{"compound": "Mg2Si", "space_group": "Fm-3m", "system": "+1% biaxial strain in the (110) plane, other dimensions held", "observed": "unstrained Mg2Si (antifluorite, Fm-3m): band gap 0.77 eV (0 K)", "method": "hybrid DFT (HSE06)", "calculated energy band gap [eV]": 0.57}
{"compound": "coccinite (HgI2)", "observed": "band gap 2.1 eV (tetragonal (red), single crystal)", "method": "hybrid DFT (HSE06)", "calculated energy band gap [eV]": 2.05}
{"compound": "CdSb2O6", "space_group": "P-31m, No. 162", "observed": "optical gap 3.48 eV (at an unstated temperature, from a diffuse-reflectance Tauc plot, on a powder)", "method": "r²SCAN+rVV10", "calculated energy band gap [eV]": 2.43}
{"compound": "Ca3Sn2Se5", "space_group": "R-3m", "method": "DD-r²SCANH with spin-orbit coupling", "calculated energy band gap [eV]": 1.20}
{"compound": "CsSnBr3", "space_group": "R-3m, No. 166", "method": "hybrid DFT (HSE06)", "calculated energy band gap [eV]": 0.66}
{"compound": "Pb2VO2F5", "space_group": "P-1, No. 2", "method": "hybrid DFT (HSE06)", "calculated energy band gap [eV]": 3.88}
{"compound": "NH4TiOF3", "space_group": "Pma2, No. 28", "method": "r²SCAN+rVV10", "calculated energy band gap [eV]": 3.41}
{"compound": "tetragonal BaO2", "space_group": "I4/mmm, No. 139", "system": "P = 5 GPa", "method": "DFT (r2SCAN)", "calculated energy band gap [eV]": 2.61}
{"compound": "Zr2VN3", "space_group": "P-3m1", "method": "WC", "remark": "doubtful", "calculated energy band gap [eV]": 0.00}
{"compound": "stibnite Sb2S3", "space_group": "Pnma, No. 62", "observed": "band gap 1.7 eV (0 K)", "method": "hybrid DFT (HSE06)", "calculated energy band gap [eV]": 1.82}
{"compound": "LuOCl", "space_group": "P4/nmm, No. 129", "system": "ISPIN = 1", "method": "HSE06+D3", "calculated energy band gap [eV]": 6.66}
{"compound": "Cu3Au-type Pd3Pb", "method": "DFT-LDA", "calculated energy band gap [eV]": 0.00}